monoclinic TaP₂NCl₁₂ [C2/c, monoclinic] by r2SCAN+rVV10 → atomic volume 25.6 Å3/atom
cubic Ag₃VTe₄ [P4̄3m, cubic], (110) in-plane biaxial strain of +1% by PET-OMat-S (machine-learned potential) → atomic volume 34.9 Å3/atom
cubic Ba₄InNb₃O₁₂ [Im3̄m, cubic] by DFT-r2SCAN → atomic volume 14.1 Å3/atom
tetragonal K₂BaF₄ [I4₁/amd, tetragonal] by DFT-r2SCAN → atomic volume 19.2 Å3/atom
BeZnGe2As4 [I-4] by WC → atomic volume 21.1 Å3/atom
Ba2In6Sn3 [P-62m] by DFT-r2SCAN → atomic volume 31.6 Å3/atom
ilmenite NiTiO₃ by DFT-PBEsol → atomic volume 9.8 Å3/atom; vs experiment: volume = 10.08 Å³/atom (diffraction)
Zr3TaN4 [R-3m] by DFT-r2SCAN → atomic volume 11.7 Å3/atom